Within DFT-r2SCAN, Ba4Mn3O10 (Cmce) is found to have a volume of 14.0 Å³ per atom.

Within r²SCAN+U, YCu₂O₄ (C2/c, monoclinic) is found to have a maximum altermagnetic spin splitting of 0.15 eV, an average AM spin splitting of 0.034 eV and an energy gain of the most stable altermagnetic configuration over the lowest non-altermagnetic one of 1.5 meV per magnetic atom.

Within BLYP, Tl₆SI₄ (P4/mnc, tetragonal) (remark: it relaxed far from the starting structure) is found to have a length of lattice vector a of 10.355 Å and a cell length c of 10.360 Å. In the lab, it shows a = 9.176, c = 9.588 Å (293 K, diffraction).

Within DFT-r2SCAN, NiAlSi (R3̄m, rhombohedral) is found to have a maximum ρλ over the transport axes of 12.3 ×10⁻¹⁶ Ω m².

V₃Co₂Pt₃ (Pmmm, orthorhombic) was studied in DFT-r2SCAN, where its largest magnetic moment from the spin density integrated over an atomic sphere equals 1.52 Bohr magnetons.

Within r²SCAN+U, MgNb₄VO₁₂ (P1, triclinic) is found to have a hole eff. mass (2° from [101]) of 9.9 mₑ and a hole eff. mass (19° from [101̄]) of 20 mₑ.

A cadmium atom occupying a bismuth lattice site (Cd_{Bi}) in MnBiNbO₅ (P1, triclinic) (site fraction 1/4) was studied in WC (remark: doubtful: it includes the strain energy of another functional's geometry), where its substitutional energy equals 0.17 eV.

Within DFT-r2SCAN, FeAgZn₂ (R3̄m, rhombohedral) is found to have a partial DOS of Fe 3d states at E_F per eV and Fe atom of 0.76, a partial DOS of Ag 4d states at E_F per eV and Ag atom of 0.037 and a partial DOS of Zn 3d states at E_F per eV and Zn atom of 0.008.

Within DFT-r2SCAN, GdBi₂O₄Cl (P4/mmm, tetragonal) (calculated at 600 K) is found to have a median MFP of heat-carrying phonons of 9.8 nm, a median v_g of heat-carrying phonons of 2.1 km/s and a κ-weighted median phonon relaxation time of 4.8 ps.

MnIr₅Al₆ (Cmmm, orthorhombic) was studied in DFT-r2SCAN, where its N(E_F) equals 0.19 per eV per atom.

La₈PtGa₂ (C2/m, monoclinic) was studied in DFT-r2SCAN, where its volume equals 30.7 Å³ per atom.

Within r²SCAN+rVV10, ThH₂I₂ (R3̄m, rhombohedral) is found to have an energy above the ground-state hull of 14 meV/atom, a cohesion energy of 3.87 eV per atom, a theoretical density of 6.71 g cm⁻³ and a ΔH_f (incl. SOC) of -1.073 eV per atom.

Within DFT-r2SCAN, ScCrTeO₆ (P3̄1c, trigonal) is found to have a volume of 11.2 Å³ per atom.

Within DFT-r2SCAN, Mo₃As₇ (Im3̄m, cubic) is found to have a volume of 17.5 Å³ per atom.

MoNiB (P2₁/m, monoclinic) was studied in DFT-r2SCAN, where its real part of the relative permittivity at 633 nm equals 6.0 and its ε_2 at 633 nm equals 32.

6H-perovskite Ba₃HoRu₂O₉ was studied in DFT-r2SCAN, where its √⟨u_c²⟩ of Ba at 298 K equals 0.099 Å, its rms displacement of Ba perpendicular to c at 298 K equals 0.087 Å, its √⟨u_c²⟩ of Ho at 298 K equals 0.058 Å, its rms displacement of Ho perpendicular to c at 298 K equals 0.061 Å, its √⟨u_c²⟩ of Ru at 298 K equals 0.056 Å and its rms displacement of Ru perpendicular to c at 298 K equals 0.058 Å.

Within r²SCAN+U, Cs₄FeO₄ (P2₁/c, monoclinic) is found to have a volume of 24.0 Å³ per atom.

hexagonal CdSe(101̄0)/monoclinic ZrO₂(111̄) was studied in r²SCAN+rVV10, where its work of separation per unit area equals 0.670 J m-2, its shortest interatomic distance across the interface equals 2.36 Å and its interfacial dipole shift equals 0.685 eV.

Within MACE-MPA-0 (machine-learned potential), LaYCo2Bi4 (P4/nmm) (2 + 2 superlattice) is found to have a heat of formation of -0.39 eV per atom.

Au₇Zn₂Al₂ (Imm2, orthorhombic) was studied in DFT-r2SCAN, where its avg. Bader vol. (Au) equals 20.9 Å³, its avg. Bader vol. (Zn) equals 11.6 Å³ and its avg. Bader vol. (Al) equals 6.5 Å³.

YRh₄Al₃ (R3̄m, rhombohedral) was studied in DFT-r2SCAN, where its reflectance at 450 nm equals 47 %, its reflectance at 550 nm equals 51 %, its reflectance at 633 nm equals 52 % and its reflectance at 650 nm equals 54 %.

Within DFT-r2SCAN, AgCd₂GaS₄ (I4̄2m, tetragonal) (remark: signs depend on the cell's orientation) is found to have an electro-optic coefficient r41 of 3.03 pm/V and an electro-optic coefficient r63 of 2.91 pm/V.

Within r²SCAN with HSE06 band edges, hydrogen in an interstitial position (Hᵢ) in Sr₃O(CO₄) (I4/mcm, tetragonal) (Δμ at the growth limit of lowest defect ΔH_f) is found to have a ΔE_f(q = +1) with the Fermi energy at the VBM of -1.30 eV and a ΔE_f(q = -1) with the Fermi energy at the VBM of 6.46 eV.

Within DFT-r2SCAN, a (001)-oriented TaMn₂B₄ surface (Immm, orthorhombic) (Mn termination above B) is found to have an E_surf of 2.19 J m-2.

Within DFT-r2SCAN, Ca2C (P4/mmm) is found to have a shear modulus μ of 18.7 GPa, a Young's modulus E of 46.1 GPa, a ν of 0.23, a theoretical density of 1.80 g cm⁻³, a bulk modulus of 28.7 GPa and a universal anisotropy index (5G_V/G_R + K_V/K_R − 6) of 0.61.

MnPt₃Te₈ (R3̄m, rhombohedral) was studied in r²SCAN+rVV10, where its Mn magnetic moment equals 3.67 Bohr magnetons.

The (100) surface of MgY4Te5 (I4/m) (9.6 Å film) was studied in DFT-PBEsol, where its work function Φ equals 3.24 eV.

Within r²SCAN+rVV10, CsKEu2Sb2 (P4mm) is found to have a magnetic moment per atom of 2.33 μB per atom.

La2MnTiO6 (P21/c) was studied in r²SCAN+U, where its elastic stiffness C44 equals 89.7 GPa, its elastic stiffness C55 equals 80.2 GPa, its elastic stiffness C66 equals 67.5 GPa, its elastic stiffness C15 equals -0.6 GPa, its elastic stiffness C25 equals 6.9 GPa and its elastic stiffness C35 equals -7.9 GPa.

Within r²SCAN+rVV10, Rb₄P₂S₆ (P2₁/c, monoclinic) is found to have an effective electron mass at 2° to the c direction of 1.1 mₑ, a m_e* along b of 1.2 mₑ and a m_n* at 2° to the bc-plane normal of 32 mₑ.

Within r²SCAN+rVV10, RbMnSe₂ (I4̄m2, tetragonal) is found to have a L* of 36, a CIELAB a* (+ red, − green) of -1, a colour coordinate b* of -19 and a CIELAB chroma C* of 19.

Ta₃Mo₂Rh (P4/mmm, tetragonal) was studied in rev-vdW-DF2, where its density of states within about 0.2 eV of the Fermi energy equals 0.669 states/eV per atom.